Calculated properties

Compound	Symmetry	System	expt.	Functional	Remark	Result
BiMg2SbSr	P3m1, No. 156	-	-	r²SCAN+rVV10	-	calculated SOC-corrected minimum direct gap 1.12 eV
anti-bixbyite beryllium nitride	-	-	Be3N2 (Ia-3): band gap = 3.8 eV (film, ellipsometry)	HSE06	-	calculated bandgap energy 4.57 eV
C3CuTi4	P63/mmc, No. 194	-	-	r2SCAN	-	saturation magnetic polarisation Js 0.060 T; degree of spin polarisation at the Fermi energy -26 %
SSbSc2	Pnma, No. 62	-	-	r2SCAN	-	wavelength of the dip in reflectivity 630 nm; R_min at the reflectivity dip 32 %
ClH2K2Na	P4/mmm, No. 123	-	-	r²SCAN with spin–orbit coupling	-	VB spin splitting 0.00 meV; valence-band spin-splitting coefficient α 0.00 eV Å; conduction-band spin splitting 0.00 meV; spin-splitting coefficient α for conduction electrons 0.00 eV Å
PtV	Pm-3m, No. 221	in the unit cell of TiPt	-	r2SCAN	-	Im(ñ) at 589 nm 3.280
Ag6F5S	C2/m, No. 12	-	-	r2SCAN	-	formation energy -1.00 eV per atom
KTl2Pb2Br7	Imm2	-	-	r²SCAN+rVV10	-	potassium 3p occupation number per atom 6.0; potassium 3p band centre (filled states only, valence band top at zero) -12.81 eV; thallium 6s occupation number per atom 2.0; thallium 6s band centre (filled states only, valence band top at zero) -3.91 eV; thallium 6p occupation number per atom 0.8; lead 6s occupation number per atom 2.0
BaMg2 (10-11)	P63/mmc, No. 194	top layer Mg, then Mg and Mg	-	r2SCAN	-	WF 2.82 eV
AgPd4Pr	P4/mmm, No. 123	-	-	r2SCAN	-	V/N 17.7 Å³/atom
Mo2S3Se3Ta	Cm, No. 8	-	-	PET-OMat-S (machine-learned potential)	doubtful: it includes the strain energy of another functional's geometry	formation energy -0.82 eV per atom
Y2C(10-14) [R-3m]/ZnS(110) [F-43m] junction	-	-	-	r²SCAN+rVV10	-	shortest nearest-neighbour distance across the interface 2.10 Å; interface dipole potential step ΔV -1.98 eV
CaF6InV	P312, No. 149	neutral H interstitial, supercell size: 27 atoms, reference: pure elements	-	HSE06	doubtful: it includes the strain energy of another functional's geometry	defect formation energy 2.26 eV
TlSe-type thallium indium ditelluride	-	-	-	perturbation theory (r²SCAN)	-	optical dielectric constant (AMSET input) 11.2
Bi4GdO8	Cm, No. 8	-	-	HSE06	-	conduction-band effective mass along the lightest axis 0.39 m0; electron effective mass along the heaviest direction 8.9 m0; density of states effective mass for electrons 2.1 m0; NC (300 K) 7.6e+19 cm⁻³; mh 0.93 m0; mh* in the lightest direction 0.36 m0
BaAu2GaSn	I-4m2	-	-	r2SCAN	-	Ba 5d projected DOS at the Fermi level (states/eV per Ba atom) 0.57; Au 5d projected DOS at the Fermi level (states/eV per Au atom) 0.10; Ga 4s projected DOS at the Fermi level (states/eV per Ga atom) 0.093; Ga 4p projected DOS at the Fermi level (states/eV per Ga atom) 0.56; Sn 5s projected DOS at the Fermi level (states/eV per Sn atom) 0.053; Sn 5p projected DOS at the Fermi level (states/eV per Sn atom) 0.51
BL BaCNSCl(H2O)	-	-	-	r²SCAN+rVV10	-	work of separation 0.556 J/m²; tangential stiffness 21.6 GPa/nm; gap between the layers' outermost nuclei 0.295 Å
C24H12B2N4S4	P-1	at 2 GPa	C24H12B2N4S4 (P-1) at ambient pressure: volume = 12.65 Å³/atom (173 K, diffraction)	LDA	-	V/N 10.1 Å³/atom
Ag3Ga2InSe6	I-4, No. 82	-	-	r²SCAN+rVV10 shifted to the HSE06 gap	-	calculated absorption onset energy minus bandgap 0.13 eV; E_onset (direct absorption, α = 10/μm) 2.60 eV; direct absorption coefficient at 589 nm 6.1 per μm; theoretical maximum power conversion efficiency of a 0.5 μm thick solar cell from direct absorption 29.6 %
La2O5Zr	Pnma, No. 62	n-type conduction	-	r²SCAN with spin–orbit coupling	-	absolute Seebeck coefficient S(T = 300 K) at doping level N = 1e+18 cm⁻³ -669 uV/K; absolute Seebeck coefficient S(T = 300 K) at doping level N = 1e+19 cm⁻³ -471 uV/K; absolute Seebeck coefficient S(T = 300 K) at doping level N = 1e+20 cm⁻³ -275 uV/K; absolute Seebeck coefficient S(T = 300 K) at doping level N = 1e+21 cm⁻³ -100 uV/K
CsH2Se2Tl	I4/m, No. 87	-	-	r²SCAN+rVV10 shifted to the HSE06 gap	-	calculated absorption onset energy minus bandgap 0.29 eV; E_onset (direct absorption, α = 10/μm) 3.38 eV; direct absorption coefficient at 589 nm 0.00 per μm; theoretical maximum power conversion efficiency of a 0.5 μm thick solar cell from direct absorption 7.0 %
InLuO3	P63cm, No. 185	-	density = 8.3 g/cm³	r²SCAN+rVV10	-	ρ_calc 8.36 g/cm3; energy above the lowest-energy combination of other phases 33 meV atom⁻¹; cohesive energy per atom 6.04 eV per atom
F12NiV2	P-1, No. 2	-	-	r²SCAN+U+rVV10	-	elastic tensor component C11 50.7 GPa; elastic tensor component C12 15.7 GPa; elastic tensor component C13 11.2 GPa; elastic tensor component C22 78.3 GPa; elastic tensor component C23 17.1 GPa; elastic tensor component C33 41.3 GPa
AuRh5Zr6	Immm, No. 71	-	-	r2SCAN	-	L* 71; CIELAB a* 13; b* (CIELAB color) 10; CIE 1976 a,b chroma 16
As24B22BeGe	P-42m, No. 111	temperature: 300	-	r²SCAN+rVV10	-	four-phonon scattering fraction for heat-carrying modes at 300 K from the Boltzmann transport equation with r2SCAN 14.0 %; phonon mean free path at which the normalized cumulative κL reaches 0.5 (BTE with r2SCAN, T = 300 K) 391.5 nm
Cr2H6In3KO14	R-3m, No. 166	-	-	HSE06	-	calculated minimum direct band gap 4.07 eV; calculated band-gap energy (incl. SOC) 4.06 eV
Cu2CrSe4	P-42m	sheet, 2 layers	-	LDA	-	surface electron affinity (EA) 5.04 eV
FMnP	P-1, No. 2	-	-	r2SCAN	-	net magnetic moment μ 0.00 μB/atom
Cu8Mg	I4/mmm, No. 139	-	-	r2SCAN	-	DOS at the Fermi level 0.28 per eV per atom
glassy SiO2-GeO2-Al2O3-B2O3 (molar ratio 52.6:33.1:7.4:6.9)	-	-	-	r²SCAN+rVV10	a learned potential made the glass	density d 2.76 g/cm3
Mg4N12OP6	I-43m, No. 217	-	-	r2SCAN	-	electric field gradient (EFG) Vzz at oxygen nuclei 0.00 ×10²¹ V/m²; electric field gradient (EFG) Vzz at nitrogen nuclei 5.37 ×10²¹ V/m²; η of the EFG at N 0.75; magnitude of CQ(N) 2.66 MHz; highest N NQR frequency 2.49 MHz
HfRe4Y (11-23)	P63mc, No. 186	-	-	r2SCAN	-	E_surf 2.87 J/m²